{"formula": "Ti₄MoWAl₆", "sg": "C2/m, no. 12", "case": "uniaxial [010] strain of +1.6%", "xc": "r2SCAN meta-GGA", "volume per atom [Å³/atom]": 15.7}
{"formula": "Bi₂Se₃", "sg": "P31c, no. 159", "case": "+1% (10-10) biaxial strain", "xc": "GFN1-xTB (tight binding)", "volume per atom [Å³/atom]": 25.3, "measured": "unstrained Bi2Se3 (R-3m): volume 28.38 Å³/atom (diffraction)"}
{"formula": "Ta₁₄WMo", "sg": "P4/mmm, no. 123", "xc": "r2SCAN meta-GGA", "volume per atom [Å³/atom]": 17.7}
{"formula": "HfTi₂C₂N", "sg": "P3m1, no. 156", "xc": "DFT (PBEsol)", "volume per atom [Å³/atom]": 10.5}
{"formula": "As₂O₅", "sg": "P2₁2₁2₁, no. 19", "xc": "HSE06 hybrid DFT", "volume per atom [Å³/atom]": 12.2, "measured": "volume 12.07 Å³/atom (diffraction)"}
{"formula": "KSnAs", "sg": "P3m1, no. 156", "xc": "DFT-LDA", "volume per atom [Å³/atom]": 29.5, "measured": "KSnAs (P63mc): volume 31.13 Å³/atom (diffraction)"}
{"formula": "Sc₁₆Sb₁₅Te", "sg": "Im-3m, no. 229", "xc": "r²SCAN+rVV10", "volume per atom [Å³/atom]": 25.2}
{"formula": "Ca₂(O₂)F₂", "sg": "C2/m, no. 12", "xc": "r2SCAN meta-GGA", "volume per atom [Å³/atom]": 13.1}
{"formula": "thiospinel CuTi₂S₄", "sg": "Fd-3m, no. 227", "xc": "r2SCAN meta-GGA", "volume per atom [Å³/atom]": 17.8, "measured": "volume 17.89 Å³/atom (293 K, diffraction)"}
{"formula": "CsNd₂CuS₄", "sg": "Cmcm, no. 63", "xc": "r²SCAN+rVV10", "volume per atom [Å³/atom]": 25.7}
{"formula": "CsRbSn₂O₃", "sg": "R-3m, no. 166", "case": "-2.4% (10-10) biaxial strain", "xc": "DFT-LDA", "volume per atom [Å³/atom]": 22.5}
{"formula": "popovite (Cu₅O₂(AsO₄)₂)", "xc": "r2SCAN meta-GGA", "volume per atom [Å³/atom]": 11.5}
{"formula": "Li₂SiO₃", "sg": "Cmc2₁, no. 36", "case": "uniaxial [010] strain of +1.2%", "xc": "AM05", "volume per atom [Å³/atom]": 10.1, "measured": "unstrained Li2SiO3 (Cmc21): volume 9.83 Å³/atom (298 K, diffraction)"}
{"formula": "BaRhO₃", "sg": "P6₃/mmc, no. 194", "xc": "MACE-MPA-0 (machine-learned potential)", "volume per atom [Å³/atom]": 15.0}
{"formula": "Pd₂CrO₆", "sg": "P-1, no. 2", "xc": "r²SCAN+rVV10", "volume per atom [Å³/atom]": 11.2}
{"formula": "MoCuNi2", "sg": "Pmm2", "xc": "revTPSS", "volume per atom [Å³/atom]": 11.9}
{"formula": "BiGaF6", "sg": "R-3", "case": "+1% biaxial strain in the (11-20) plane", "xc": "DFT (PBEsol)", "volume per atom [Å³/atom]": 15.6}
{"formula": "BeScAlTiO6", "sg": "Pna21", "xc": "r2SCAN meta-GGA", "volume per atom [Å³/atom]": 9.7}
{"formula": "Rb₂CuBr₃Cl", "sg": "Immm, no. 71", "xc": "r²SCAN+rVV10", "volume per atom [Å³/atom]": 29.8}
{"formula": "SrCaBr₄", "sg": "P2/m, no. 10", "xc": "r²SCAN+rVV10", "volume per atom [Å³/atom]": 34.4}
{"formula": "Cr₃B₄", "sg": "Immm, no. 71", "xc": "HSE06+D3", "volume per atom [Å³/atom]": 8.2, "measured": "volume 8.20 Å³/atom (diffraction)"}
{"formula": "Y₂Pt₄CuAs₃", "sg": "P-4m2, no. 115", "xc": "r2SCAN meta-GGA", "volume per atom [Å³/atom]": 18.3}
{"formula": "NaTl₃(SeO₄)₂", "sg": "P-3m1, no. 164", "xc": "r2SCAN meta-GGA", "volume per atom [Å³/atom]": 17.0}
{"formula": "Au4GaGe", "sg": "P2/m", "xc": "r2SCAN meta-GGA", "volume per atom [Å³/atom]": 18.1}
{"formula": "Ti₅Co", "sg": "Cmmm, no. 65", "xc": "DFT-LDA", "volume per atom [Å³/atom]": 14.6}
{"formula": "Gd₃Ni₂Pb", "sg": "P2₁/m, no. 11", "xc": "r2SCAN meta-GGA", "volume per atom [Å³/atom]": 24.0}
{"formula": "TaRuCoCu", "sg": "Pmmm, no. 47", "xc": "MACE-MPA-0 (machine-learned potential)", "volume per atom [Å³/atom]": 13.4}
{"formula": "Si₂CGe", "sg": "Pmm2, no. 25", "xc": "HSE06 hybrid DFT", "volume per atom [Å³/atom]": 15.5}
{"formula": "Rb₃Pr₂SmSe₆", "sg": "C2/m, no. 12", "xc": "r²SCAN+rVV10", "volume per atom [Å³/atom]": 32.3}
{"formula": "InGa₇O₁₂", "sg": "P-1, no. 2", "xc": "r2SCAN meta-GGA", "volume per atom [Å³/atom]": 10.9}
{"formula": "Sr₃In₂As₄", "sg": "C2/m, no. 12", "xc": "DFT (PBEsol)", "volume per atom [Å³/atom]": 29.4}
{"formula": "LaCuO2", "sg": "Pnma", "xc": "r2SCAN meta-GGA", "volume per atom [Å³/atom]": 16.3, "measured": "LaCuO2 (R-3m): volume 18.10 Å³/atom (diffraction)"}